DFT results

Task: estimate the PBEsol result for PbGeSn2S3Se (Pm).
Answer: average volume per atom 24.3 Å³/atom

Task: estimate the rev-vdW-DF2 result for Ti2ZnBr4 (C2/m).
Answer: average volume per atom 27.5 Å³/atom

Task: estimate the r2SCAN result for Zn3HgCdSe5 (Imm2, No. 44).
Answer: average volume per atom 25.1 Å³/atom

Q: What does r²SCAN+rVV10 give for H2Ca2O3 (P-3m1, No. 164)?
A: The average volume per atom is 11.7 Å³/atom.

Q: What does r2SCAN give for AuTaO4 (P2/c)?
A: The average volume per atom is 12.6 Å³/atom.

Task: estimate the r2SCAN result for NiPt (Pm-3m).
Answer: average volume per atom 12.9 Å³/atom

Task: estimate the r2SCAN result for FeGa2Al (P63/mmc).
Answer: average volume per atom 14.3 Å³/atom

Task: estimate the r2SCAN result for Cu3Pd4Te (Fmmm, No. 69).
Answer: average volume per atom 14.6 Å³/atom

Q: What does PBEsol give for Mn3MgOTe3 (C2, No. 5)?
A: The average volume per atom is 22.7 Å³/atom.

Task: estimate the r2SCAN result for Al2CrMoB2 (Amm2, No. 38).
Answer: average volume per atom 10.9 Å³/atom

Task: estimate the PBEsol result for AlSc2La2N5 (R3m, No. 160).
Answer: average volume per atom 13.1 Å³/atom

Task: estimate the r2SCAN result for InZr5Sc2 (Amm2, No. 38).
Answer: average volume per atom 23.3 Å³/atom

Q: What does r²SCAN+rVV10 give for Ta6TeSe2 (C2/m, No. 12)?
A: The average volume per atom is 20.1 Å³/atom.

Q: What does r²SCAN+rVV10 give for Rb2SiTe2S (P-1)?
A: The average volume per atom is 37.1 Å³/atom.

Q: What does PBEsol give for Cs2SnCl6 (I4/mmm) (started as P4/mnc)?
A: The average volume per atom is 30.6 Å³/atom.
In experiments on Cs2SnCl6 (Fm-3m), the volume is 30.77 Å³/atom (diffraction).

Task: estimate the SevenNet-l3i5 (machine-learned potential) result for PbB2ZrSO5 (P1).
Answer: average volume per atom 14.5 Å³/atom

Q: What does r²SCAN+rVV10 give for UNiTlTe3 (Cmcm, No. 63)?
A: The average volume per atom is 29.9 Å³/atom.

Task: estimate the r²SCAN+rVV10 result for nickel perrhenate (P-3m1, No. 164) ((0001) in-plane biaxial strain of +1%).
Answer: average volume per atom 15.0 Å³/atom

Task: estimate the r²SCAN+U result for Nb2Mn3ZnO9 (P3c1, No. 158).
Answer: average volume per atom 11.5 Å³/atom
Measurements on it find a volume of 11.59 Å³/atom (diffraction).

Q: What does r2SCAN give for BiYBa2O6 (R-3, No. 148)?
A: The average volume per atom is 15.9 Å³/atom.
In the lab, BiYBa2O6 (Fm-3m) shows a volume of 15.73 Å³/atom (diffraction).

Q: What does rVV10 give for orthorhombic Sb2Se3 (Pnma)?
A: The average volume per atom is 28.8 Å³/atom.
In experiments on it, the volume is 26.92 Å³/atom (diffraction).

Task: estimate the r2SCAN result for Ca3Rh7Zn2 (R-3m).
Answer: average volume per atom 17.1 Å³/atom

Task: estimate the r2SCAN result for CrNaP2S6 (P21/c, No. 14).
Answer: average volume per atom 23.0 Å³/atom

Task: estimate the r²SCAN+D3(BJ) result for C10H6N2Se2 (P-1, No. 2).
Answer: average volume per atom 12.6 Å³/atom

Task: estimate the vdW-DF2 result for Cd3BeS4 (P-43m, No. 215).
Answer: average volume per atom 24.1 Å³/atom

Q: What does r²SCAN+rVV10 give for PdCs2BrCl3 (Amm2, No. 38)?
A: The average volume per atom is 37.0 Å³/atom.

Task: estimate the PBEsol result for In2Zr4BN (P-3m1, No. 164).
Answer: average volume per atom 18.1 Å³/atom

Q: What does r2SCAN give for HfTiB4 (P6/mmm) (2 + 2 superlattice)?
A: The average volume per atom is 9.2 Å³/atom.

Task: estimate the PBEsol result for copper gallium selenide (R-3m, No. 166).
Answer: average volume per atom 22.4 Å³/atom
Measurements on CuGaSe2 (I-42d) find a volume of 21.76 Å³/atom (293 K, diffraction).

Task: estimate the r²SCAN+rVV10 result for 2H-NbSe2 (P63/mmc).
Answer: average volume per atom 22.6 Å³/atom
In the lab, it shows a volume of 21.44 Å³/atom (diffraction).

Task: estimate the r2SCAN result for AlAg2La8 (C2/m, No. 12).
Answer: average volume per atom 32.0 Å³/atom

Q: What does r2SCAN give for Zr3Hf5S4 (Cm, No. 8)?
A: The average volume per atom is 19.7 Å³/atom.